As measured, YOF (phase not stated) has a density of 5.18 g/cm³. YOF (space group I-4m2) was studied in DFT (r2SCAN), where its crystal density equals 3.90 g/cc, its formation energy with respect to competing phases equals 288 meV per atom and its E_coh equals 6.53 eV/atom.
Si5P4 (space group I-4) was studied in DFT (r2SCAN), where its crystal density equals 2.47 g/cc, its formation energy with respect to competing phases equals 42 meV per atom and its E_coh equals 4.22 eV/atom.
As measured, CoO (phase not stated) has a density of 6.45 g/cm³ (cubic). Within r2SCAN+U, CoO (space group P42/mmc) is found to have a crystal density of 5.25 g/cc.
Experiment gives CuMgAs (P4/nmm) a = 3.953, c = 6.225 Å (C38). CuMgAs (space group P4/nmm) was studied in DFT-PBEsol, where its crystal density equals 5.386 g/cc, its average nearest-neighbour interatomic distance equals 2.513 angstrom, its cell length a equals 4.021 angstrom, its c lattice constant equals 6.208 angstrom and its mean bond length between the Cu site and its 13 nearest neighbours equals 3.047 angstrom.
ScBH (space group R-3m) was studied in r2SCAN+rVV10, where its crystal density equals 3.35 g/cc, its formation energy with respect to competing phases equals 56 meV per atom, its E_coh equals 5.08 eV/atom and its DOS(EF) equals 0.27 per eV per atom.
Within DFT (r2SCAN), ScCu2C2 (space group P-3m1) is found to have a crystal density of 6.00 g/cc, a formation energy with respect to competing phases of 526 meV per atom, an E_coh of 5.14 eV/atom and a DOS(EF) of 0.75 per eV per atom.
K2TeI6 (space group P2_1/c) was studied in r2SCAN+rVV10, where its crystal density equals 4.34 g/cc, its formation energy with respect to competing phases equals -36 meV per atom and its E_coh equals 2.31 eV/atom.
Within r2SCAN+D4, 2H-LiNbSe2 is found to have a crystal density of 5.94 g/cc and a formation energy with respect to competing phases of -32 meV per atom.
Hf2TaTc (space group P4mm) was studied in r2SCAN+rVV10, where its crystal density equals 14.19 g/cc, its E_coh equals 7.32 eV/atom and its DOS(EF) equals 0.948 per eV per atom.
Within r2SCAN+rVV10, half-Heusler ScNiBi is found to have a crystal density of 8.78 g/cc, a formation energy with respect to competing phases of -143 meV per atom and an E_coh of 4.60 eV/atom.
Within DFT (r2SCAN), cubic perovskite RbMgF3 (space group Pm-3m) is found to have a crystal density of 4.14 g/cc, a formation energy with respect to competing phases of -33 meV per atom and an E_coh of 4.56 eV/atom.
Within r2SCAN+rVV10, PbSnI4 (space group C2/m) is found to have a crystal density of 5.53 g/cc, a formation energy with respect to competing phases of 2 meV per atom and an E_coh of 2.69 eV/atom.
LiBeAlO3 (space group P6_3mc) was studied in DFT (r2SCAN), where its crystal density equals 3.29 g/cc and its E_coh equals 5.86 eV/atom.
Within DFT (LDA), ScRu2In (space group Fm-3m) is found to have a crystal density of 9.61 g/cc and a DOS(EF) of 1.39 per eV per atom.
Experiment gives NaIn (Fd-3m) a density of 4.7 g/cm³ (B32). Within DFT (r2SCAN), NaIn (space group Fd-3m) is found to have a crystal density of 4.66 g/cc, a formation energy with respect to competing phases of -25 meV per atom, an E_coh of 1.99 eV/atom and a DOS(EF) of 0.14 per eV per atom.
Within r2SCAN+U, Sr2FeTiO6 (space group R-3m) is found to have a crystal density of 5.30 g/cc and a formation energy with respect to competing phases of 28 meV per atom.
As measured, Ba(IO3)2 (C2/c) has a density of 5.23 g/cm³ (293 K). Within optB86b-vdW, Ba(IO3)2 (space group Cm) is found to have a crystal density of 4.88 g/cc and a formation energy with respect to competing phases of 50 meV per atom.
Experiment gives CaNi2 (Fd-3m) a = 7.251 Å (cubic Laves phase, powder, X-ray diffraction). Within DFT-PBEsol, C15 CaNi2 (space group Fd-3m) is found to have a crystal density of 5.916 g/cc, an average nearest-neighbour interatomic distance of 2.644 angstrom, a cell length a of 7.071 angstrom and a mean bond length between the Ni site and its 6 nearest neighbours of 2.500 angstrom.
Experimentally, CuCl (F-43m) has a cohesive energy of 142.7 kcal/mol, or 3.094 eV per atom. Experimentally, CuCl (nantokite, F-43m) has a density of 4.14 g/cm³ (measured specific gravity). rock-salt CuCl was studied in r2SCAN+rVV10, where its crystal density equals 5.12 g/cc and its E_coh equals 3.17 eV/atom.
Within DFT-PBE, PbFeO2F (space group P4mm) is found to have a crystal density of 7.03 g/cc, a formation energy with respect to competing phases of 52 meV per atom and an E_coh of 4.58 eV/atom.
Within DFT (r2SCAN), Th2IrS (space group R-3m) is found to have a crystal density of 11.06 g/cc, a formation energy with respect to competing phases of 20 meV per atom, an E_coh of 7.04 eV/atom and a DOS(EF) of 0.91 per eV per atom.
Within DFT-PBE, MnNi3Ge (space group P4/nmm) is found to have a crystal density of 7.83 g/cc, a formation energy with respect to competing phases of 106 meV per atom, an E_coh of 4.52 eV/atom and a DOS(EF) of 0.41 per eV per atom.
Li6MgHfO6 (space group R3) was studied in DFT (r2SCAN), where its crystal density equals 4.28 g/cc, its formation energy with respect to competing phases equals 53 meV per atom and its E_coh equals 4.99 eV/atom.
PdBe3B (space group R3m) was studied in DFT (r2SCAN), where its crystal density equals 4.88 g/cc, its E_coh equals 4.37 eV/atom and its DOS(EF) equals 0.15 per eV per atom.